When Hf3Mn2Ga6 (space group Pmmn) is calculated with r2SCAN meta-GGA, the largest atomic moment is 3.32 μB, the magnetisation is 0.00 T, the size of the spin polarisation at Fermi level is 0.00 % and the lead of parallel spins over the best other order is -40 meV per magnetic atom.
When Ni4Al (space group I4/m) is calculated with PBEsol+DMFT at 600 K with a fixed double counting, paramagnetic, the paramagnet's gap by DMFT is 0.0 eV, the mass enhancement by DMFT is 1.63, the electronic heat capacity coefficient γ by DMFT, per formula unit is 17.7 mJ/(mol K²), the largest instantaneous local moment along one axis by DMFT is 1.00 μB and the paramagnet's largest lasting local moment along one axis by DMFT is 0.15 μB.
When Ba₂InSbTe₅ (space group Pnma) is calculated with r²SCAN+rVV10, the elastic constant (C11) is 47.5 GPa, the elastic constant (C12) is 31.1 GPa, the elastic constant (C13) is 20.7 GPa, the elastic constant (C22) is 66.3 GPa, the elastic constant (C23) is 19.2 GPa and the elastic constant (C33) is 47.8 GPa.
We ran r²SCAN+U+rVV10 on Cl₆HfTi (space group P3̄1c) and found that its energy above hull is 0.0 meV/atom, its density is 3.64 g/cm³ and its formation energy with spin-orbit coupling is -2.020 eV/atom.
We ran r2SCAN meta-GGA on IrMg₂RhSn₄ (space group Amm2) and found that its field gradient Vzz (Rh) is -2.01 ×10²¹ V/m² and its field gradient's asymmetry (Rh) is 0.87.
When CrCuTe₂ (space group Cm) is calculated with N12 (remark: not the ground state; doubtful: it includes the strain energy of another functional's geometry), the formation energy is -0.02 eV per atom.
We ran r2SCAN meta-GGA on Ni solute in Ag and found that its slope of the stacking-fault energy is 1.784 mJ/m² per at.%, its stacking-fault energy of the pure metal is 18.212 mJ/m² and its volume added per dissolved atom is -7.258 Å³.
We ran r2SCAN meta-GGA on CrIr₂Pt (space group P4/mmm) and found that its sizes of spin moments (with spin-orbit coupling, Cr) is 2.59 μB, its sizes of spin moments (with spin-orbit coupling, Ir) is 0.27 μB and its net spin moment (with spin-orbit coupling) is 1.97 μB per formula unit.
We ran r2SCAN meta-GGA on Al₃CaCu (space group Pnma) and found that its nearest neighbours (Cu–Al) is 2.43 Å and its nearest neighbours (Ca–Cu) is 3.02 Å.
When Ta_Si in zircon-type hafnium orthosilicate (in the growth limit that most favours this defect) is calculated with r²SCAN with HSE06 band edges (remark: further charges may be stable), the formation energy with Fermi level in mid gap is 1.60 eV.
We ran r2SCAN meta-GGA on Lu₂MoO₆ (space group I4̄2m) and found that its hole mass (in the ab plane) is 1.6 m_e.
When LuScS2Br2 (space group Pmm2) is calculated with r²SCAN+rVV10, the electron mass within layers is 1.4 m_e, the electron density of states mass is 2.3 m_e, the effective density of conduction states at 300 K is 8.9e+19 per cm³, the distance to the next conduction band is 0.28 eV, the hole mass is 0.77 m_e and the hole mass within layers is 0.54 m_e.
We ran r2SCAN meta-GGA on Co₃Ge₂ (space group P6̄m2) and found that its mean Bader basin volume (Co) is 11.4 Å³ and its mean Bader basin volume (Ge) is 15.0 Å³.
When Ba2ZnAsN (space group P21/m) is calculated with r²SCAN+SOC (remark: The undoped crystal's own electrons and holes change the coefficient by 10 μV/K or more up to 10¹⁸ per cm³ at 900 K, and the second set's often at heavier doping and lower temperature too. Those values hang on the gap, and on giving electrons and holes the same relaxation time. r2SCAN usually makes a gap too narrow. HSE06 gives these bands a gap of 1.31 eV), the undoped conductivity over relaxation time (600 K) is 0.0028 ×10¹⁸ per Ω m s and the undoped conductivity over relaxation time (900 K) is 0.080 ×10¹⁸ per Ω m s.
When Zr_La in AuBaLaS₂Se (space group Cmcm) is calculated with HSE06 hybrid DFT (remark: further charges may be stable), the transition level above valence band (+1/0) is 1.91 eV and the transition level below conduction band (+1/0) is 0.52 eV.
We ran r²SCAN+rVV10 on an amorphous solid of 54.8% PbO, 18.3% Bi2O3, 9.1% Al2O3, 17.8% SiO2 by moles (remark: a learned potential made the glass) and found that its mean Born charge (Al) is 2.82 e, its mean Born charge (Bi) is 3.63 e, its mean Born charge (O) is -2.32 e, its mean Born charge (Pb) is 2.88 e and its mean Born charge (Si) is 3.26 e.
We ran HSE06 hybrid DFT on Cl_O in Ag₂CaO₄ (space group I4₁/a) (remark: further charges may be stable) and found that its transition level above valence band (+1/0) is 1.93 eV and its transition level below conduction band (+1/0) is 0.55 eV.
When Pb₂SSeTe₂Zn₂ (space group Pm) is calculated with DFT (PBEsol) (remark: doubtful), the mean electronic relative permittivity is 12.64 and the long-wavelength refractive index (mean over directions) is 3.555.
We ran HSE06 hybrid DFT on CoCuLuP₂ (space group I4̄m2) (constrained to the LaCuCoP₂ lattice) and found that its density of states within about 0.2 eV of the Fermi level is 0.228 states/eV per atom.
We ran r²SCAN+SOC on electrons in bismuth(III) telluride (Bi₂Te₃) (space group R3m) (remark: The undoped crystal's own electrons and holes change the coefficient by 10 μV/K or more up to 10¹⁸ per cm³ at 300 K, up to 10¹⁹ at 600 K and up to 10²⁰ at 900 K, and the second set's often at heavier doping and lower temperature too. Those values hang on the gap, and on giving electrons and holes the same relaxation time. r2SCAN usually makes a gap too narrow. HSE06 gives these bands a gap of 0.25 eV) and found that its Seebeck coefficient at 900 K (doping 1e+18 per cm³) is -53 μV/K, its Seebeck coefficient at 900 K (doping 1e+19 per cm³) is -79 μV/K and its Seebeck coefficient at 900 K (doping 1e+20 per cm³) is -138 μV/K.
We ran r²SCAN+rVV10 on F-43m TiPtGe(110) on F-43m ZnTe(110) and found that its work of separation is 1.97 J/m², its shortest distance across is 2.43 Å and its interface dipole is 0.201 eV.
When YAuGe (space group P-62m) is calculated with HSE06 hybrid DFT, the calculated band gap is 0.00 eV. In the lab, YAuGe (P63mc) shows a band gap of 0 eV (a metal, no gap).
We ran r2SCAN meta-GGA on AlFe₄Ta (space group F4̄3m) and found that its reflectance (450 nm) is 53 %, its reflectance (550 nm) is 57 %, its reflectance (633 nm) is 56 % and its reflectance (650 nm) is 58 %.
When a (100)-oriented GaNbO₆Zr surface (space group P4₂nm) is calculated with r2SCAN meta-GGA, the surface energy is 1.13 J/m².
We ran r2SCAN meta-GGA on Au₅La₆Sn (space group Cmmm) and found that its interband ε2 (3 eV) is 6.8 and its interband ε2 (5 eV) is 8.2.
We ran r2SCAN meta-GGA on BrCuS₃ (space group Pmna) and found that its electrons per atom (filled shells, Cu 3d) is 9.7, its band centre from the valence band top (filled shells, Cu 3d) is -1.43 eV, its electrons per atom (filled shells, S 3p) is 4.0, its electrons per atom (filled shells, Br 4p) is 5.6 and its band centre from the valence band top (filled shells, Br 4p) is -2.46 eV.
We ran r2SCAN meta-GGA on melt-quenched amorphous Ge₃₄S₁₆Te₅₀ (remark: a learned potential made the glass) and found that its static dielectric constant is 21.966.
We ran r2SCAN meta-GGA on GeSi₉ (space group R3m) and found that its lowest optical phonon at the zone centre (negative if imaginary) is 74.73 cm⁻¹, its mean lattice thermal conductivity at 300 K is 76.57 W/(m K), its lattice thermal conductivity across the c axis at 300 K is 91.12 W/(m K), its lattice thermal conductivity along the c axis at 300 K is 47.47 W/(m K) and its mean lattice thermal conductivity at 300 K with a single isotope of each element is 84.45 W/(m K). Measurements on Si0.9Ge0.1 (alloy, Fd-3m) find a thermal conductivity of 10 W/(m K) (323 K, approximate value, thin film).
We ran SevenNet-0 (machine-learned potential) on ZnMoN2 (space group P3m1) and found that its volume is 10.9 Å³ per atom.
We ran r2SCAN meta-GGA on Lu₂O₇Pd₂ (space group Fd3̄m) and found that its mean Bader charge (Lu) is 2.25 e, its mean Bader charge (Pd) is 1.52 e and its mean Bader charge (O) is -1.08 e.
When a film of SnO₂(100) on ScN(100) is calculated with r²SCAN+rVV10 with HSE06 band edges, the valence offset (film less substrate) is -2.60 eV and the conduction offset (film less substrate) is -0.67 eV.
When Ag₂CdMg₂Sc₂Tl (space group P4̄m2) is calculated with r2SCAN meta-GGA, the plasma frequency is 4.49 eV, the rms Fermi velocity is 7.01 ×10⁵ m/s, the resistivity times mean free path is 18.0 ×10⁻¹⁶ Ω m², the lowest plasma frequency is 4.27 eV, the highest plasma frequency is 4.59 eV and the resistivity times mean free path along best axis is 17.0 ×10⁻¹⁶ Ω m².